When cubic Pd5Se8 (F-43m) is calculated with r2SCAN, the average volume per atom is 22.2 Å³/atom.
We ran r²SCAN+rVV10 on orthorhombic C12H8N2O4Zn (Fdd2) and found that its average volume per atom is 10.2 Å³/atom.
When MgGe3S2Se2 (R-3m) is calculated with r2SCAN, the average volume per atom is 20.6 Å³/atom.
When trigonal Ge4Sb2Te7 is calculated with r²SCAN+rVV10, the average volume per atom is 29.1 Å³/atom.
We ran AM05 on cubic ordered Zr0.5Hf0.5Ru (Fm-3m) and found that its average volume per atom is 16.7 Å³/atom.
When trigonal YMgRh2Ge2 (P-3m1) is calculated with r2SCAN, the average volume per atom is 17.4 Å³/atom.
We ran r2SCAN on rhombohedral Sr2Ni15Cu2 (R-3m) and found that its average volume per atom is 12.9 Å³/atom.
When fcc Sc is calculated with r2SCAN, the average volume per atom is 25.5 Å³/atom. In the lab, it shows a volume of 23.41 Å³/atom (diffraction).
When hexagonal YAuGa (P63/mmc) is calculated with HSE06, the average volume per atom is 20.9 Å³/atom.
When Fe2Ti3V(PO4)6 (P1) is calculated with r²SCAN+U, the average volume per atom is 12.3 Å³/atom.
We ran r²SCAN+rVV10 on rhombohedral Ti2CoNiSi2 (R3m) and found that its average volume per atom is 14.4 Å³/atom.
We ran r2SCAN on monoclinic K2Cu2TeO6 (C2/m) and found that its average volume per atom is 14.3 Å³/atom.
We ran r2SCAN on orthorhombic Cd3F4 (Cmmm) and found that its average volume per atom is 15.7 Å³/atom.
We ran PBEsol on Cs2K4IBr5 (Cmmm) and found that its average volume per atom is 41.7 Å³/atom.
We ran r²SCAN+U on monoclinic SrCuPuO5 (C2/c) and found that its average volume per atom is 15.0 Å³/atom.
When Ca2CeThP4 (P2/m) is calculated with r²SCAN+rVV10, the average volume per atom is 25.0 Å³/atom.